First-principles data

r²SCAN gives 4H-barium ruthenate (P63/mmc) a density of 6.97 g/cm^3, an E_hull (compound itself excluded from the hull) of -29 meV/atom, an atomisation energy per atom of 5.42 eV atom⁻¹ and a total DOS at the Fermi energy of 0.33 per eV per atom.
r²SCAN gives strontium tellurite (P21/c) a static dielectric constant κ of 9.2.
r²SCAN predicts that SrCo2NbN3 (Cmcm) (remark: the magnetic order is undecided) has a net magnetization of 0.54 μ_B/atom.
r²SCAN gives Y2RuAl4Ge2 (I4/mmm) an Y 4d projected DOS at the Fermi level (states/eV per Y atom) of 0.59, a Ru 4d projected DOS at the Fermi level (states/eV per Ru atom) of 0.39, an Al 3p projected DOS at the Fermi level (states/eV per Al atom) of 0.29, a Ge 4s projected DOS at the Fermi level (states/eV per Ge atom) of 0.008 and a Ge 4p projected DOS at the Fermi level (states/eV per Ge atom) of 0.18.
r²SCAN+U gives Ca2SnVO6 (P21/c) a root mean square displacement (RMSD) of V along the crystallographic a axis at 298 K of 0.059 Å, an rms displacement u_rms of V along [010] at T = 298 K of 0.058 Å, a 298 K rms displacement ⟨u_c²⟩^(1/2) of vanadium atoms of 0.058 Å, a root mean square displacement (RMSD) of O along the crystallographic a axis at 298 K of 0.077 Å, an rms displacement u_rms of O along [010] at T = 298 K of 0.079 Å and a 298 K rms displacement ⟨u_c²⟩^(1/2) of oxygen atoms of 0.079 Å.
r²SCAN shifted to the HSE06 gap gives Rb2AuF6 (C2/m) a long-wavelength refractive index of 1.67, an electronic dielectric constant of 2.79, a RI at 589 nm of 1.72, a birefringence in the long-wavelength limit of 0.110, a Δn(589 nm) of 0.165 and a photon energy hν at the 1 per micron onset of direct absorption of 2.66 eV.
HSE gives Hf5Hg (P4/mmm) a bulk modulus K of 112 GPa.
r²SCAN with HSE06 band edges gives fluorine on the oxygen site in Ba2GaNbO6 (Fm-3m) (remark: further charges may be stable) a number of unpaired spins in charge state +1 of 0.00 and a number of unpaired spins in charge state 0 of 1.
r²SCAN+rVV10 predicts that AgAlSiTe4 (I-4) (calculated at 600 K) has a κL along a of 1.2 W/m-K, a LTC along the b-axis of 1.2 W/m-K and a lattice thermal conductivity along the c axis of 1.2 W/m-K.
r²SCAN gives the (0001) surface of BaPt5 (P6/mmm) (ending in BaPt2 over 3 Pt and, on the other side, ending in 3 Pt over BaPt2) a surface energy averaged over both terminations of 1.83 J m-2 and an isotropic part of the mean tensile surface stress of 1.8 N/m.
r²SCAN with spin–orbit coupling gives BiZnInS4 (Imma) (remark: The undoped crystal's own electrons and holes change the coefficient by 10 μV/K or more up to 10¹⁹ per cm³ at 900 K, and the second set's often at heavier doping and lower temperature too. Those values hang on the gap, and on giving electrons and holes the same relaxation time. r2SCAN usually makes a gap too narrow. HSE06 gives these bands a gap of 1.20 eV) an undoped Seebeck coefficient at 600 K of -374 μV/K and an undoped Seebeck coefficient at 900 K of -261 μV/K.
r²SCAN+rVV10 gives C13H24OS2 (P21) an electron effective mass mn* (density of states) of 5.4 m_0, an effective density of states in the conduction band at 300 K of 3.2e+20 cm^-3, an energy offset of the second conduction band from the first of 0.00 eV, a hole effective mass of 25 m_0, a hole density-of-states effective mass of 10 m_0 and a hole effective density of states (Nv) at 300 K of 8.2e+20 cm^-3.
r²SCAN+rVV10 predicts that La2PbSe (I41/amd) has a ΔEf of -1.55 eV atom⁻¹.
r²SCAN+rVV10 predicts that manganese tetrathiomolybdate (P-6m2) has a minimum manganese–sulfur bond distance d_min of 2.32 Å and a minimum molybdenum–sulfur bond distance d_min of 2.41 Å.
r²SCAN, from the Fermi surface gives MnIr4Ga3 (Pmmm) a direction-averaged plasma frequency of 3.49 eV.
PET-OMat-S (machine-learned potential) gives ordered ZrPtSi0.25Ge0.75 (Pm) a ΔEf of -1.04 eV atom⁻¹.
r²SCAN with HSE06 band edges gives BeGa on Al2O3 (remark: a learned potential made the glass; doubtful) a hole injection barrier of 4.61 eV.
r²SCAN+U+rVV10 predicts that RbAgCoBr4 (P21/m) has an average volume per atom of 29.9 Å^3/atom.
HSE gives Ca2Ta2O7 (C2/m) an average volume per atom of 16.2 Å^3/atom. When Ca2Ta2O7 (Fd-3m) is measured, the volume is 12.67 Å³/atom (diffraction).
r²SCAN+rVV10 gives Ba2MgBi2 (Cmc21) a bulk modulus K of 30 GPa.
r²SCAN predicts that La3Ga3Al2SnO14 (P321) has a ΔEf of -2.91 eV atom⁻¹.
r²SCAN+U gives LaNi2O4 (C2/c) a K/μ of 2.68, a longitudinal speed of sound of 5.98 km s⁻¹, a transverse sound velocity of 2.98 km s⁻¹, a mean sound speed of 3.35 km s⁻¹, a Debye temperature of 435 K and an amorphous limit of the lattice thermal conductivity of 1.3 W/m-K.
HSE06@PBE gives yttrium oxide (R-3c) a calculated energy band gap of 6.12 eV. As measured, Y2O3 (Ia-3) has a band gap of 5.6 eV (approximate value).
r²SCAN+rVV10 predicts that MgPdBi2 (P3m1) has a density of 8.94 g/cm^3, an E_hull (compound itself excluded from the hull) of 10 meV/atom, an atomisation energy per atom of 3.19 eV atom⁻¹ and a total DOS at the Fermi energy of 0.34 per eV per atom.
r²SCAN+rVV10 gives CsAgSe (Cmcm) an energy above the convex hull of 7 meV/atom, an atomisation energy per atom of 3.01 eV atom⁻¹ and a density of 4.60 g/cm^3.
r²SCAN+rVV10 gives Ba2CaYSe4 (P2/m) a stiffness matrix element C11 of 89.8 GPa, a stiffness matrix element C12 of 26.7 GPa, a stiffness matrix element C13 of 39.8 GPa, a stiffness matrix element C22 of 90.6 GPa, a stiffness matrix element C23 of 40.7 GPa and a stiffness matrix element C33 of 90.0 GPa.
r²SCAN predicts that CoPt (Pmma) has a density of 15.79 g/cm^3, an E_hull (compound itself excluded from the hull) of 6 meV/atom, an atomisation energy per atom of 5.34 eV atom⁻¹ and a total DOS at the Fermi energy of 0.66 per eV per atom. When CoPt (phase not stated) is measured, the density is 15.74 g/cm³ (annealed, partially ordered).
r²SCAN predicts that TaFe2Rh (I4/mmm) (using the CrFe2Rh cell parameters) (remark: doubtful) has a lowest optical phonon frequency at Γ (imaginary shown as negative) of 141.0 1/cm.
r²SCAN gives ordered W0.25Mo0.75 (P2/m) a vF,rms of 0.89 ×10⁶ m/s, an Allen–Dynes logarithmically averaged phonon energy of 22 meV, an Allen–Dynes root-mean-square phonon frequency ω2 of 24 meV, an EPC constant λ × second moment of the phonon energy ⟨ω²⟩ of 210 meV², a median phonon energy weighted by α²F(ω)/ω of 23 meV and a highest phonon energy ħω_max of 34 meV.
r²SCAN gives Sr2Ru2Ge2N (C2/m) an average interband ε₂ between 800 and 2500 nm of 21.
HSE predicts that V on Hf's site in amorphous HfAl2O5 (mean over sites) (remark: this method failed its lab check; a learned potential made the glass) has a (+/0) donor level above the valence band of 1.86 eV, a (+/0) donor level below the conduction band of 3.87 eV, a (0/-) acceptor level above the valence band of 2.80 eV, a (0/-) acceptor level below the conduction band of 2.93 eV, a (-/2-) double acceptor level above the valence band of 4.73 eV and a (-/2-) double acceptor level below the conduction band of 1.00 eV.
r²SCAN gives aluminum phosphide (P42/mnm) an average volume per atom of 21.5 Å^3/atom.